We ran r2SCAN meta-GGA on RuV2 [C2/m] and found that its V 3d PDOS at E_F (states/eV/V atom) is 0.72 and its Ru 4d PDOS at E_F (states/eV/Ru atom) is 0.44.
When PtMo3Nb3Ta [Pmmm] is calculated with DFT (PBEsol), the DOS within ~0.4 eV of E_F is 0.719 states/eV per atom, the G_VRH is 91.02 GPa, the VRH-averaged elastic modulus E is 242.4 GPa, the largest normal-mode wavenumber at the simulation cell's Brillouin-zone center is 252.4 cm⁻¹, the enthalpy of mixing ΔH_mix from the Pmmm end members Nb4Mo3Pt and Ta4Mo3Pt is -1.345 meV atom⁻¹ and the Poisson's ratio from the Hill-averaged bulk and shear moduli is 0.331.
When InCuY2 [Fm-3m] is calculated with r2SCAN meta-GGA, the Y 4d orbital occupancy per atom is 2.1, the barycentre of the filled part of the Y 4d band referenced to the Fermi energy is -2.01 eV, the Cu 3d orbital occupancy per atom is 9.7, the barycentre of the filled part of the Cu 3d band referenced to the Fermi energy is -2.86 eV, the In 5s orbital occupancy per atom is 1.2 and the barycentre of the filled part of the In 5s band referenced to the Fermi energy is -5.99 eV.
We ran r2SCAN meta-GGA on Ru2MnHf3 [P4/mmm] and found that its Hf 5d orbital occupancy per atom is 3.0, its barycentre of the filled part of the Hf 5d band referenced to the Fermi energy is -2.68 eV, its Mn 3d orbital occupancy per atom is 5.8, its barycentre of the filled part of the Mn 3d band referenced to the Fermi energy is -2.14 eV, its Ru 4d orbital occupancy per atom is 7.4 and its barycentre of the filled part of the Ru 4d band referenced to the Fermi energy is -2.82 eV.
When stannite-type FeCu2GeS4 is calculated with r2SCAN meta-GGA, the largest on-site spin moment (sphere-integrated) is 3.21 μ_B. As measured, FeCu2GeS4 (I-42m) has an ordered moment of 3.5 μB (for Fe, 4.2 K, powder neutron diffraction).
We ran r2SCAN meta-GGA on PuU3Rb2O12 [R-3m] and found that its site-projected magnetic moment of Pu is 3.52 μ_B.
When PuNaCs2Br5 [Cmc2_1] is calculated with r²SCAN+U, the formation energy from the elements is -1.9 eV atom⁻¹.
When C12H10Cl2ZnN2O4 [P-1] (-3% axial strain in the [100] direction) is calculated with rVV10, the energy relative to the unstrained structure is 0.983 meV atom⁻¹ and the applied uniaxial stress (σ > 0 for tension) is -0.996 GPa.